cubic Hg$_{3}$MgS$_{4}$ [P$\bar{4}$3m], Ce dopant on a Hg site ($\mathrm{Ce_{Hg}}$), under the most favorable growth conditions for the defect
functional: r2SCAN+rVV10 with HSE06 band edges
remark: further charges may be stable
formation energy with Fermi level at valence band top (charge +2): -0.06 eV
formation energy with Fermi level at valence band top (charge +1): 0.21 eV

monoclinic KSb$_{2}$ [C2/m]
functional: HSE06 + spin-orbit coupling
undoped conductivity over relaxation time (best conducting, 600 K): 0.048 ×10¹⁸ per Ω m s
undoped conductivity over relaxation time (best conducting, 900 K): 0.66 ×10¹⁸ per Ω m s
undoped conductivity over relaxation time (second, 600 K): 0.014 ×10¹⁸ per Ω m s
undoped conductivity over relaxation time (second, 900 K): 0.16 ×10¹⁸ per Ω m s
undoped conductivity over relaxation time (third, 600 K): 0.0058 ×10¹⁸ per Ω m s
undoped conductivity over relaxation time (third, 900 K): 0.080 ×10¹⁸ per Ω m s

monoclinic MnAgO$_{4}$ [P2$_{1}$/c], Sr dopant on an Ag site ($\mathrm{Sr_{Ag}}$), chemical potentials set by the host's decomposition products
functional: r2SCAN with HSE06 band edges
formation energy with Fermi level at valence band top (charge +1): -0.68 eV
formation energy with Fermi level at valence band top (charge 0): 0.58 eV

monoclinic Mn$_{3}$O$_{4}$F$_{2}$ [C2/m]
functional: r2SCAN+U
mean Bader basin volume (Mn): 7.4 Å³
mean Bader basin volume (O): 11.9 Å³
mean Bader basin volume (F): 11.2 Å³

orthorhombic Zn$_{5}$Pd$_{5}$Y$_{2}$ [Pmmm]
functional: r2SCAN
permittivity at 633 nm (ε1): -8.5
permittivity at 633 nm (ε2): 10

GaN–Al$_{x}$Ga$_{1-x}$N (x = 0.625) heterointerface, pseudomorphic on GaN(10$\bar{1}$0)
functional: HSE06 + spin-orbit coupling
remark: this method failed a lab check: barrier for holes
hole barrier from the first layer into the second: 0.448 eV

C14H13F3O5 [P-1]
functional: HSE06
calculated least direct gap: 4.96 eV
calculated band gap with spin-orbit coupling: 4.94 eV

YTiTaO6 [P21/c]
functional: r2SCAN
field gradient Vzz (Y): -4.01 ×10²¹ V/m²
field gradient's asymmetry (Y): 0.50
field gradient Vzz (Ti): -3.45 ×10²¹ V/m²
field gradient's asymmetry (Ti): 0.20
quadrupole coupling size (Ti): 20.6 MHz
highest NQR line (Ti): 4.40 MHz

monoclinic CrCsCl$_{3}$ [C2/c], T/K = 300
functional: r2SCAN+U+rVV10
median speed (heat carriers along the worst direction): 1.4 km/s
median lifetime (heat carriers along the worst direction): 5.5 ps

trigonal In$_{3}$PSb$_{2}$ [P3m1], Se dopant on a P site ($\mathrm{Se_{P}}$) (site 2 of 2), substituted fraction x = 1/6
functional: PBEsol
substitution energy: -0.36 eV

monoclinic InAg$_{2}$LaF$_{8}$ [P2/m]
functional: r2SCAN
field gradient Vzz (Ag): -3.60 ×10²¹ V/m²
field gradient's asymmetry (Ag): 0.38
field gradient Vzz (La): 5.23 ×10²¹ V/m²
field gradient's asymmetry (La): 0.62
quadrupole coupling size (La): 26.0 MHz
highest NQR line (La): 5.35 MHz

rhombohedral NaNCO [R3m], at a pressure of 7.5 GPa
functional: r2SCAN+rVV10
volume: 11.4 Å³/atom
experiment: NaNCO (R3m) at ambient pressure: volume 13.93 Å³/atom (diffraction)

rhombohedral Co$_{3}$MnHf$_{2}$ [R$\bar{3}$m], biaxial ε$_{∥}$ = -1%, (0001) plane
functional: r2SCAN
net moment: 0.90 μB/atom

orthorhombic VW$_{3}$Se$_{4}$Te$_{4}$ [Pmm2]
functional: rVV10
density of states within about 0.4 eV of the Fermi level: 0.348 states/eV per atom
shear modulus (Hill average): 27.90 GPa
Young's modulus (Hill average): 69.07 GPa
Poisson's ratio (Hill average): 0.238

tetragonal Mo$_{5}$Ta$_{7}$(110) slab [P4/mmm]
functional: r2SCAN
work function: 4.70 eV

orthorhombic AgBaGe [Pmma]
functional: r2SCAN
resistivity times mean free path along worst axis: 57.0 ×10⁻¹⁶ Ω m²

Cs3Ti2Cl9 [P63/mmc]
functional: r2SCAN+U+rVV10
nearest neighbours (Ti–Cl): 2.35 Å
nearest neighbours (Cs–Cl): 3.58 Å

TiAl3-type Ga$_{3}$Nb
functional: r2SCAN
phonon-limited resistivity at 300 K: 25.0 μΩ cm

rhombohedral ErNaS$_{2}$ [R$\bar{3}$m], H interstitial ($\mathrm{H_{i}}$)
functional: r2SCAN with HSE06 band edges
remark: 4f levels left out
transition level above valence band (+1/-1): 2.08 eV
transition level below conduction band (+1/-1): 1.17 eV

monoclinic ZnAuSr$_{2}$N [P2$_{1}$/m]
functional: r2SCAN
elastic constant (C11): 72.6 GPa
elastic constant (C12): 45.8 GPa
elastic constant (C13): 38.0 GPa
elastic constant (C22): 75.8 GPa
elastic constant (C23): 37.1 GPa
elastic constant (C33): 66.5 GPa

orthorhombic H$_{5}$NCl$_{2}$ [Imm2]
functional: rVV10
mean electron mass: 0.45 m_e

hexagonal Al$_{9}$Ag$_{6}$La$_{2}$ [P6/mmm]
functional: r2SCAN
field gradient Vzz (La): 6.87 ×10²¹ V/m²
field gradient's asymmetry (La): 0.00
quadrupole coupling size (La): 34.2 MHz
highest NQR line (La): 7.33 MHz

orthorhombic InAgCu [Pnma]
functional: r2SCAN
nearest neighbours (Cu–In): 2.65 Å
nearest neighbours (Cu–Ag): 2.76 Å

La(001) in contact with β-YF3-type YF$_{3}$(010)
functional: r2SCAN+rVV10
spacing: 1.95 Å